First-principles data

Calculations on hexagonal zinc oxide (0001)A with a hexagonal cobalt (0001) overlayer with r²SCAN+rVV10 yield a closest atomic contact across the interface of 1.91 angstrom and an interface dipole (ID) of -0.34 eV.

Calculations on monoclinic C₁₂H₈AgN₂O₄ (space group P2₁/c) with r²SCAN+rVV10 yield a hole density-of-states effective mass of 14 m_e, an effective density of states in the valence band at room temperature of 1.4e+21 cm^-3 and a ΔE to next VB (same spin) of 0.84 eV.

With DFT-r2SCAN, we obtain for Sc$_2$MgSnC (space group P4/mmm, #123) (remark: metallic, and in good metals electrons carry most of the heat) a B/G ratio of 1.17, a longitudinal sound velocity v$_L$ of 6.83 km s⁻¹, a transverse sound velocity of 4.31 km s⁻¹, an average sound velocity of 4.75 km s⁻¹, a Debye temperature (Θ$_D$) of 538 K and an amorphous limit of the lattice thermal conductivity of 1.2 W/mK.

With DFT-r2SCAN, we obtain for CsAgF$_5$ (space group C2/m, #12) a V/N of 17.9 A^3/atom.

Calculations on tantalum tetraiodide (space group C2/m, #12) with r²SCAN+rVV10 yield an energy above the convex hull of 9 meV atom⁻¹, an E$_{coh}$ of 3.35 eV atom⁻¹, a crystallographic density D$_x$ of 6.33 g cm⁻³ and a ΔE$_f$ with SOC of -0.511 eV atom⁻¹.

With DFT-r2SCAN, we obtain for Mg$_2$FeCo$_3$ (space group R-3m, #166) a reflectivity (450 nm) of 60 %, a reflectivity (550 nm) of 66 %, a reflectivity (633 nm) of 67 % and a reflectivity (650 nm) of 67 %.

Calculations on delafossite CuCoO$_2$ (space group R-3m, #166) (300 K) with r²SCAN+U yield a lattice component of thermal conductivity (κ$_l$) of 120 W/mK, an isotope-pure lattice thermal conductivity (LTC) of 120 W/mK, a κ$_{ph}$ with boundary scattering for 100 nm grains of 46 W/mK, a lattice thermal diffusivity α$_L$ of 40 mm²/s, an isochoric volumetric heat capacity of 2.99 MJ/(m³ K) and a heat-capacity-weighted mean anharmonic linewidth relative to frequency (%) of 1.1.

With DFT-HSE06, we obtain for an In-on-Ga antisite (In$_{\mathrm{Ga}}$) in O$_{0.5714}$In$_{0.1429}$Ga$_{0.1429}$Zn$_{0.1429}$ glass (avg. over sites) (remark: this method missed its lab check; a learned potential made the glass; only 2 of 6 sites gave a value) a vertical level position in the gap measured from E$_V$, charge change -2 to -1 of 2.04 eV and an E$_C$ − E$_t$, vertical transition -2 → -1 of 0.69 eV.

Calculations on La2Pd3Zn2 (space group Cmcm) with DFT-r2SCAN yield a spectral extent of optical hyperbolicity of 0.00 eV and an average interband contribution to Im(ε) in the 800–2500 nm range of 43.

Calculations on SrLaAgSe$_3$ (space group Pnma, #62) with r²SCAN+rVV10 yield an elastic constant C$_{44}$ of 29.2 GPa, an elastic constant C$_{55}$ of 17.9 GPa and an elastic constant C$_{66}$ of 24.2 GPa.

With GLLB-SC, we obtain for MgCd$_2$HgSe$_4$ (space group Pmm2, #25) a calculated min. direct gap of 1.386 eV.

With DFT-r2SCAN, we obtain for BaSc$_4$In$_5$ (space group P4/mmm, #123) a V/N of 24.9 A^3/atom.

With DFT-PBEsol, we obtain for In3AlP2Sb2 (space group Amm2) an enthalpy of formation of -0.15 eV atom⁻¹.

Calculations on CaSbCl$_6$ (space group C2/m, #12) with r²SCAN+rVV10 yield an energy above the convex hull of 93 meV atom⁻¹, an E$_{coh}$ of 3.19 eV atom⁻¹, a crystallographic density D$_x$ of 2.82 g cm⁻³ and a ΔE$_f$ with SOC of -1.570 eV atom⁻¹.

With r²SCAN+rVV10 with HSE06 band edges, we obtain for a F-on-C antisite (F$_{\mathrm{C}}$) in Sc$_2$CF$_2$ (space group P-3m1, #164) (remark: further charges may be stable) a (3+/2+) level relative to the valence band maximum of 1.47 eV, a (3+/2+) level's depth below the conduction band minimum of 0.38 eV, a (2+/1+) level relative to the valence band maximum of 1.70 eV and a (2+/1+) level's depth below the conduction band minimum of 0.15 eV.

Calculations on CuZn$_2$GaS$_4$ (space group I-42m, #121) with DFT-HSE06 yield an optical dielectric constant of 5.63, a frequency of the lowest Γ-point optical mode of 86 cm⁻¹ and a highest zone-centre vibrational frequency including the LO shift of 383 cm⁻¹.

Calculations on BaLaAu10 (space group Pmmm) with DFT-r2SCAN yield an abs(C$_Q$) for La of 63.6 MHz and a La NQR frequency ν$_{NQR}$ (highest line) of 13.6 MHz.

With HISS, we obtain for TiAg2Sb (space group P4/mmm) a lowest ω$_{opt}$(Γ) (< 0 if imaginary) of 69.80 cm⁻¹.

Calculations on rubidium iodate (space group Pmn2$_1$, #31) (constrained to the CsIO$_3$ lattice) with DFT-HSE06 yield a calculated band gap E$_g$ of 4.54 eV. In experiments on unstrained RbIO3 (R3m), the band gap is 4.0 eV (powder).

With DFT-r2SCAN, we obtain for ScTiCu$_4$GaAl (space group P4/mmm, #123) a ρ$_{ab}$ (phonon-limited, 300 K) of 15.24 micro-ohm cm, a ρ$_c$ (phonon-limited, 300 K) of 15.08 micro-ohm cm, a λ$_e$-ph of 0.226 and a 300 K electron mean free path of 11.45 nm.

With DFT-r2SCAN, we obtain for Cu$_2$ZnInS$_4$ (space group I-42m, #121) a nearest-neighbour bond length d(Cu–S) of 2.29 angstrom, a nearest-neighbour bond length d(Zn–S) of 2.33 angstrom and a nearest-neighbour bond length d(In–S) of 2.47 angstrom.

With DFT-r2SCAN, we obtain for Pd$_7$GeSb$_2$ (space group I4/mmm, #139) a mean Pd Bader volume of 17.3 Å3, a mean Ge Bader volume of 13.9 Å3 and a mean Sb Bader volume of 19.5 Å3.

Calculations on SrCo2GaN (space group Cmcm) with DFT-r2SCAN yield a net magnetic moment μ of 0.00 μ_B/atom.

With DFT-r2SCAN, we obtain for Hf4C2AsSe (space group P-6m2) an a of 3.427 angstrom, a c lattice constant of 12.39 angstrom, a crystallographic density D$_x$ of 11.75 g cm⁻³, a mean nearest-neighbour (NN) spacing of 2.418 angstrom, a shortest Se–X distance (X in the first shell) of 2.761 angstrom and a longest Se bond length in the first coordination shell of 2.761 angstrom.

Calculations on orthorhombic CeRuB₂ (space group Pnma, #62) with DFT-r2SCAN yield a V/N of 12.8 A^3/atom.

Calculations on La2NiZn (space group Amm2) (+3% biaxial strain in the (001) plane, other dimensions held) with DFT-HSE06 yield a lowest ω$_{opt}$(Γ) (< 0 if imaginary) of 26.91 cm⁻¹.

With DFT-r2SCAN, we obtain for Mg4RhPdSi2 (space group P-6m2) a maximum ρλ over the transport axes of 494 ×10⁻¹⁶ Ω m².

With DFT-r2SCAN, we obtain for Ba$_3$Ru(CN)$_3$ (space group P6$_3$/m, #176) a real part of the relative permittivity at 633 nm of 7.6 and an ε″(633 nm) of 5.9.

With DFT-r2SCAN, we obtain for Rb$_2$Zn$_3$SiP$_4$ (space group C222, #21) a calculated minimum vertical gap between the valence and conduction bands of 0.88 eV.

With DFT-r2SCAN, we obtain for CoRuAl$_2$ (space group P4/mmm, #123) a reflectivity (450 nm) of 39 %, a reflectivity (550 nm) of 46 %, a reflectivity (633 nm) of 50 % and a reflectivity (650 nm) of 51 %.

Calculations on Ru$_2$Ga$_3$ (space group I4/mmm, #139) with SevenNet-l3i5 (machine-learned potential) yield a lowest ω$_{opt}$(Γ) (< 0 if imaginary) of 91.52 cm⁻¹.

With r²SCAN+rVV10, we obtain for CaSb$_2$F$_{12}$ (space group P-1, #2) a constant-volume specific heat (Cv, 298 K) of 0.591 kJ/(kg K).